| compound | space group | case | functional | remark | result | observed |
|---|---|---|---|---|---|---|
| monoclinic C<sub>10</sub>H<sub>16</sub>N<sub>2</sub>O<sub>4</sub> | P2<sub>1</sub>/c | - | r2SCAN+rVV10 | - | energy above the convex hull 155 meV atom⁻¹; cohesive energy E<sub>c</sub> 4.59 eV atom⁻¹; calculated density 1.37 g/cm3 | - |
| tetragonal Ga<sub>6</sub>PdLa | P4/mmm | - | r2SCAN | - | real relative permittivity (n² − k²) at 633 nm 1.4; imaginary part of the dielectric constant at a wavelength of 633 nm 23 | - |
| rhombohedral InAg<sub>3</sub>Ca<sub>4</sub> | R-3m | - | r2SCAN | - | plasma frequency 3.70 eV; √⟨v_F²⟩ 5.40 ×10⁵ m/s; ρ·λ 23.0 ×10⁻¹⁶ Ω m²; minimum plasma energy ħω_p 3.49 eV; maximum plasma frequency 4.09 eV; resistivity scaling figure of merit ρλ for the best axis 20.1 ×10⁻¹⁶ Ω m² | - |
| monoclinic BaMo<sub>2</sub>P<sub>4</sub>O<sub>14</sub> | C2/c | absolute temperature 600 K | r2SCAN+U | - | κ<sub>L</sub>,a 1.2 W m⁻¹ K⁻¹; b-direction phonon thermal conductivity k<sub>ph</sub> 0.82 W m⁻¹ K⁻¹; κ<sub>lat</sub> (c axis) 1.2 W m⁻¹ K⁻¹ | - |
| orthorhombic HgCs<sub>2</sub>Se<sub>2</sub> | Pbam | - | r2SCAN+rVV10 | - | CBM effective mass 0.53 m₀ | - |
| zinc gallate (100) [Fd-3m] on Sr<sub>3</sub>Sn<sub>2</sub>O<sub>7</sub>(100) [Cmcm] | - | - | r2SCAN+rVV10 with HSE06 band edges | - | barrier height for holes going from ZnGa<sub>2</sub>O<sub>4</sub> to Sr<sub>3</sub>Sn<sub>2</sub>O<sub>7</sub> -2.78 eV; barrier height for electrons going from Sr<sub>3</sub>Sn<sub>2</sub>O<sub>7</sub> to ZnGa<sub>2</sub>O<sub>4</sub> -2.49 eV | - |
| rhombohedral Ti<sub>3</sub>PdSe<sub>6</sub> | R-3 | - | r2SCAN | - | stiffness coefficient c<sub>15</sub> 6.4 GPa | - |
| tetragonal Ga<sub>2</sub>IrRh | P4/mmm | - | r2SCAN | - | stiffness coefficient c<sub>11</sub> 314 GPa; stiffness coefficient c<sub>12</sub> 188 GPa; stiffness coefficient c<sub>13</sub> 184 GPa; stiffness coefficient c<sub>33</sub> 310 GPa; stiffness coefficient c<sub>44</sub> 77.7 GPa; stiffness coefficient c<sub>66</sub> 79.5 GPa | - |
| orthorhombic Au<sub>2</sub>Rb<sub>6</sub>S | Pnnm | - | r2SCAN | - | density of states at the Fermi energy including spin-orbit interaction 0.28 per eV per atom | - |
| holmium manganese germanide HoMn6Ge6 | P6/mmm | - | r2SCAN | - | avg. Bader charge (Ho) 1.53 e; avg. Bader charge (Mn) 0.26 e; avg. Bader charge (Ge) -0.52 e | - |
| zinc blende ZnSe | F-43m | - | MPB, on r2SCAN with the gap of HSE06 | - | lower wavelength bound of a waveguide's anomalous-dispersion regime 797 nm | - |
| rhombohedral ZrDyP<sub>2</sub> | R-3m | - | r2SCAN | - | calculated density 6.44 g/cm3; formation energy with respect to competing phases 11 meV atom⁻¹; N(E<sub>F</sub>) 0.38 per eV per atom | - |
| Y6Ru5Ag | Immm | - | r2SCAN | - | maximum ρλ over the transport axes 13.5 ×10⁻¹⁶ Ω m² | - |
| orthorhombic ZrInCuSe<sub>3</sub> | Cmcm | Sn<sub>In</sub> defect, defect formation energy minimized over growth conditions | r2SCAN with HSE06 band edges | - | formation energy at the VBM for charge state +1 -0.08 eV; formation energy at the VBM for charge state 0 0.70 eV | - |
| orthorhombic GaSr<sub>4</sub>Si<sub>3</sub> | Pmm2 | Al<sub>Si</sub> defect (site 1 of 3), substituted fraction x = 1/12 | SG4 | - | electronic density of states near the Fermi level (within about 0.4 eV) 0.462 states/eV per atom | - |
| trigonal ordered CdSe<sub>0.8</sub>S<sub>0.2</sub> | P3m1 | - | r2SCAN+rVV10 | - | Pugh ratio (K/G) 3.88; longitudinal sound velocity v<sub>L</sub> 3.70 km s⁻¹; transverse elastic wave velocity v<sub>t</sub> 1.62 km s⁻¹; average acoustic velocity 1.83 km s⁻¹; characteristic Debye temperature Θ 180 K; κ<sub>min</sub> 0.42 W m⁻¹ K⁻¹ | - |
| K2HfH6 | P-62m | Sr on K's site, in equilibrium with the phases into which the crystal would decompose | r2SCAN with HSE06 band edges | further charges may be stable | formation energy with the Fermi level at midgap -0.59 eV | - |
| hexagonal LaRbSe<sub>2</sub> | P6<sub>3</sub>/mmc | - | r2SCAN+rVV10 | - | cell volume per atom 33.6 Å³ per atom | LaRbSe2 (R-3m): volume = 33.60 Å³/atom (153 K, diffraction) |
| C9H8Br2O3 | P21 | - | r2SCAN+rVV10 | - | rigidity modulus 7.2 GPa; Young's modulus E 18.8 GPa; Poisson's ratio 0.30; calculated density 2.27 g/cm3; incompressibility K 15.8 GPa; Ranganathan–Ostoja-Starzewski anisotropy index 1.3 | - |
| triclinic V(C<sub>4</sub>O<sub>4</sub>)(OH)·3H<sub>2</sub>O | P-1 | - | r2SCAN + SOC | - | spin contribution to the magnetization 0.12 T | - |
| trigonal NiPt<sub>2</sub>Fe<sub>3</sub> | P3m1 | - | PBEsol+DMFT | - | long-time d-shell moment in the paramagnet (maximum over sites) 2.630 μ_B; max. d-shell μ<sub>inst</sub> 2.827 μ_B | - |
| NiAs-type CrTe | P63/mmc | (10-12) surface, ending in Te over 2 Cr | r2SCAN | - | local moment on the chromium atoms nearest the surface 3.88 μ_B | - |
| BaCo2Ga9 | P6/mmm | - | r2SCAN | - | absorption cross section per unit volume of a small sphere in water from 400 to 700 nm 10 μm²/μm³; absorption cross section per unit volume of a small sphere in water from 700 to 1350 nm 2.3 μm²/μm³ | - |
| tetragonal Sn<sub>2</sub>Cu<sub>9</sub>Ca | P4/mbm | - | r2SCAN | - | density of electronic states at ε<sub>F</sub> 0.32 per eV per atom | - |
| Rh6SiB3 | P21/m | - | r2SCAN | - | density of electronic states at ε<sub>F</sub> 0.57 per eV per atom | - |
| Fe12NiGe3 | Pm-3m | - | r2SCAN | - | Ge 4p orbital occupancy per atom 3.4; E<sub>F</sub>-referenced center of mass of the occupied Ge 4p partial DOS -4.61 eV | - |
| Rb4CaPu3O8 | R-3m | - | r2SCAN | - | absolute local spin moment on Pu including SOC 3.97 μ_B; total spin moment M<sub>spin</sub> with spin–orbit coupling (SOC) 13.54 μB per formula unit | - |
| MgTl2Te4 | R-3m | - | rVV10 | without LO-TO splitting | highest phonon wavenumber at q = 0 (without LO–TO splitting) 203 cm^-1 | - |
| tetragonal AlZr<sub>2</sub>Sc | P4/mmm | - | LDA | - | minimum optical phonon frequency ω<sub>min</sub> at the Γ point (imaginary modes negative) 116.0 cm^-1 | - |
| Ca2Ge | Fm-3m | Cr on Ca's site | HSE06 | - | transition level ε(+1/0) measured from the VBM 0.27 eV; transition level ε(+1/0) measured down from the CBM 0.76 eV; transition level ε(0/-1) measured from the VBM 0.64 eV; transition level ε(0/-1) measured down from the CBM 0.39 eV | - |
| orthorhombic Ca<sub>2</sub>Rb<sub>3</sub>H<sub>4</sub>F<sub>3</sub> | Immm | - | r2SCAN | - | ΔE<sub>f</sub> -1.80 eV atom⁻¹ | - |
| cubic GaPtV | F-43m | - | SCAN | - | ΔE<sub>f</sub> -0.75 eV atom⁻¹ | - |